First-principles data

r2SCAN predicts that triclinic Ni2Pb2F15 (No. 1) has a maximum local magnetic moment of 0.87 μB and a magnetization of 0.00 T. revTPSS predicts that Cs2PtI6 (Fm-3m) has a calculated band gap of 0.75 eV. Experiment gives it an optical gap of 1.3 eV (powder, UV-vis-NIR with integrating sphere). HSE06 gives cubic AgK2AsBr6 (No. 225) a calculated minimum direct band gap of 2.63 eV. r²SCAN+rVV10 gives triclinic LaI2Br (No. 2) (spin-paired calculation) an E_form of -1.92 eV atom⁻¹. r2SCAN predicts that monoclinic Rb2GeSe3 (No. 12) has a net magnetization of 0.00 μB/atom. r²SCAN+D4 predicts that gamma-ammonium bromide (No. 129) has a density of 2.47 g/cc and an energy above the convex hull of competing phases of -91 meV/atom. As measured, NH4Br (cubic, Pm-3m) has a density of 2429 kg/m³ (298 K). HSE06@PBE predicts that cubic ZnIn2S4 (Fd-3m) has a calculated band gap of 2.36 eV. Experiment gives ZnIn2S4 (Fd-3m) a band gap of 2.4 eV (spinel, 80 K, photoluminescence and resonant Raman). r2SCAN gives trigonal AlAg4PdO2 (No. 164) a net magnetization of 0.00 μB/atom. PBEsol predicts that GeSiC2 (P-4m2) has a Debye temperature from elastic wave velocities of 880.1 K. PBEsol predicts that BiThTe (I4/mmm) has a resistivity of a square wire of width 8 nm at room temperature of 31.3 μΩ·cm. r2SCAN predicts that LiTaN2 (R-3m) has an E_form of -1.23 eV atom⁻¹. PBE predicts that tetragonal HfTaC2 (No. 123) (remark: without LO-TO splitting) has a maximum zone-center phonon frequency (no LO-TO splitting) of 624 cm⁻¹. the RPA on the volume (on PBEsol's orbitals) predicts that orthorhombic Mg3TeSe2 (No. 44) has a RPA equilibrium volume of 28.31 Å³ per atom. r2SCAN predicts that cubic antimony trioxide has an average electron effective mass of 0.69 m_e. r²SCAN+rVV10 gives orthorhombic GaTeCl (No. 58) a density of 4.49 g/cc, an energy above the convex hull of competing phases of -53 meV/atom and a cohesive energy (E_coh) of 3.16 eV atom⁻¹. Experiment gives GaTeCl (phase not stated) a density of 4.17 g/cm³. rigid-ion Morse (force field) gives monoclinic magnesium metastannate (No. 8) an atomic volume of 11.2 Å³ per atom. r²SCAN+rVV10 predicts that triclinic VTaCaO6 (No. 1) has a net magnetization of 0.00 μB/atom. r2SCAN gives monoclinic Cs4Sb2O5 (No. 8) a density of 4.72 g/cc and a cohesive energy (E_coh) of 3.65 eV atom⁻¹. r2SCAN gives monoclinic Fe4Na3O8 (No. 5) a density of 3.29 g/cc, an energy above the convex hull of competing phases of 65 meV/atom and a cohesive energy (E_coh) of 4.64 eV atom⁻¹. HSE06 predicts that antifluorite rubidium selenide has a calculated band gap of 2.72 eV. r2SCAN gives cubic AgLu3N (No. 221) a density of 10.76 g/cc, a cohesive energy (E_coh) of 5.00 eV atom⁻¹ and a N(EF) of 0.47 per eV per atom. r2SCAN predicts that orthorhombic MoMnN2 (No. 57) has a density of 7.39 g/cc and a cohesive energy (E_coh) of 5.24 eV atom⁻¹. r²SCAN+rVV10 predicts that RbGeBr3 (Amm2) has a net magnetization of 0.00 μB/atom. r2SCAN gives KSc(SO4)2 (C2/m) a net magnetization of 0.00 μB/atom.